Calculated properties

Mg2YBiO6 (R3) was studied in HSE06+BSE, where its exciton binding energy (lowest direct state) equals 1.000 eV, its E_X (lowest bright state) equals 3.062 eV and its index of refraction n at a wavelength of 589 nm accounting for electron-hole attraction equals 2.143.

C4H9NO2Se (P-1) was studied in G0W0+BSE, where its exciton binding energy (lowest direct state) equals 2.307 eV, its E_X (lowest bright state) equals 5.599 eV and its index of refraction n at a wavelength of 589 nm accounting for electron-hole attraction equals 1.702.

Within HSE06+BSE, V2CaSrO7 (C2) (on the lattice of CaCdV2O7) is found to have an exciton binding energy (lowest direct state) of 2.044 eV, an E_X (lowest bright state) of 3.619 eV and an index of refraction n at a wavelength of 589 nm accounting for electron-hole attraction of 1.987.

H6SeSBr2 (R3m) (+1% biaxial strain in the (0001) plane) was studied in HSE06+BSE, where its exciton binding energy (lowest direct state) equals 0.734 eV, its E_X (lowest bright state) equals 4.844 eV and its index of refraction n at a wavelength of 589 nm accounting for electron-hole attraction equals 2.252.

copper(I) tetracyanoborate (P-43m) was studied in HSE06+BSE, where its exciton binding energy (lowest direct state) equals 1.621 eV, its E_X (lowest bright state) equals 3.366 eV and its index of refraction n at a wavelength of 589 nm accounting for electron-hole attraction equals 1.925.

Within G0W0+BSE, CaAs2O6 (P-31m) is found to have an exciton binding energy (lowest direct state) of 1.054 eV, an E_X (lowest bright state) of 5.707 eV and an index of refraction n at a wavelength of 589 nm accounting for electron-hole attraction of 1.831. Experimentally, CaAs2O6 (P-31m) has a refractive index of 1.635 (at 589 nm, greatest principal value).

Within HSE06+BSE, scandium trichloride (P63/m) is found to have an exciton binding energy (lowest direct state) of 1.264 eV, an E_X (lowest bright state) of 3.383 eV and an index of refraction n at a wavelength of 589 nm accounting for electron-hole attraction of 2.022.

LiLu2NbO6 (R3) (on the lattice of LiLa2NbO6) was studied in HSE06+BSE (remark: doubtful), where its exciton binding energy (lowest direct state) equals 0.722 eV, its E_X (lowest bright state) equals 4.181 eV and its index of refraction n at a wavelength of 589 nm accounting for electron-hole attraction equals 2.181.

BiInAg2Cl6 (R3) was studied in HSE06+BSE, where its exciton binding energy (lowest direct state) equals 0.717 eV, its E_X (lowest bright state) equals 3.047 eV and its index of refraction n at a wavelength of 589 nm accounting for electron-hole attraction equals 2.332.

NbSrNO2 (P4mm) was studied in HSE06+BSE, where its exciton binding energy (lowest direct state) equals 0.419 eV, its E_X (lowest bright state) equals 3.095 eV and its index of refraction n at a wavelength of 589 nm accounting for electron-hole attraction equals 2.287.

MgScAlO4 (Imma) was studied in G0W0+BSE, where its exciton binding energy (lowest direct state) equals 0.865 eV, its E_X (lowest bright state) equals 6.052 eV and its index of refraction n at a wavelength of 589 nm accounting for electron-hole attraction equals 1.863. Experimentally, MgScAlO4 (YbFe2O4 type, R-3m) has a refractive index of 1.8237 (single crystal, at 900 nm, in the basal plane, variable angle spectroscopic ellipsometry).

TlHBr (Immm) was studied in HSE06+BSE, where its exciton binding energy (lowest direct state) equals 0.591 eV, its E_X (lowest bright state) equals 2.858 eV and its index of refraction n at a wavelength of 589 nm accounting for electron-hole attraction equals 2.417.

Within HSE06+BSE, solid hydrogen peroxide (HO) (at 4 GPa) is found to have an exciton binding energy (lowest direct state) of 3.535 eV, an E_X (lowest bright state) of 4.275 eV and an index of refraction n at a wavelength of 589 nm accounting for electron-hole attraction of 1.635.

Within HSE06+BSE, the (010) facet of Hg2MgS3 (Imm2) (6.1 Å film) is found to have an exciton binding energy (lowest direct state) of 0.823 eV and an E_X (lowest bright state) of 1.663 eV.

Within HSE06+BSE, β-Al2TiO5 (Cmcm) (+2.4% biaxial strain in the (001) plane) is found to have an exciton binding energy (lowest direct state) of 1.177 eV, an E_X (lowest bright state) of 3.714 eV and an index of refraction n at a wavelength of 589 nm accounting for electron-hole attraction of 2.063. In experiments on unstrained Al2TiO5 (Cmcm), the refractive index is 2.06 (at 589 nm, greatest principal value).

C4H12Br4FeP (F-43m) was studied in G0W0+BSE, where its exciton binding energy (lowest direct state) equals 2.267 eV, its E_X (lowest bright state) equals 2.729 eV and its index of refraction n at a wavelength of 589 nm accounting for electron-hole attraction equals 1.740.

Within HSE06+BSE, aluminum orthoarsenate (F-43m) is found to have an exciton binding energy (lowest direct state) of 1.976 eV and an index of refraction n at a wavelength of 589 nm accounting for electron-hole attraction of 1.529. Measurements on AlAsO4 (trigonal, P3121) find a refractive index of 1.596 (at 589.6 nm).

Within G0W0+BSE, CaLi2I4 (C2/m) is found to have an exciton binding energy (lowest direct state) of 1.038 eV, an E_X (lowest bright state) of 5.724 eV and an index of refraction n at a wavelength of 589 nm accounting for electron-hole attraction of 1.863.

Within HSE06+BSE, strontium dioxide (C2/c) (at 5 GPa) is found to have an exciton binding energy (lowest direct state) of 1.805 eV and an index of refraction n at a wavelength of 589 nm accounting for electron-hole attraction of 1.889.

C3H9ClGe (P21/m) (on the lattice of C3H9ClSi) was studied in HSE06+BSE, where its exciton binding energy (lowest direct state) equals 1.908 eV, its E_X (lowest bright state) equals 4.951 eV and its index of refraction n at a wavelength of 589 nm accounting for electron-hole attraction equals 1.737.

Within G0W0+BSE, LiNaGeTeO6 (R3) (+2% biaxial strain in the (0001) plane) is found to have an exciton binding energy (lowest direct state) of 1.170 eV, an E_X (lowest bright state) of 5.251 eV and an index of refraction n at a wavelength of 589 nm accounting for electron-hole attraction of 1.822.

Within HSE06+BSE, a two-dimensional structure of bismuth selenide iodide (P21/m) (1 layer) is found to have an exciton binding energy (lowest direct state) of 0.737 eV and an E_X (lowest bright state) of 2.073 eV.

cubic double perovskite strontium aluminum tantalate was studied in HSE06+BSE, where its exciton binding energy (lowest direct state) equals 0.943 eV and its index of refraction n at a wavelength of 589 nm accounting for electron-hole attraction equals 2.059.

Ca2Hf3O8 (C2/m) (+0.75% shear strain between [100] and [010]) was studied in HSE06+BSE, where its exciton binding energy (lowest direct state) equals 0.801 eV, its E_X (lowest bright state) equals 5.236 eV and its index of refraction n at a wavelength of 589 nm accounting for electron-hole attraction equals 2.011.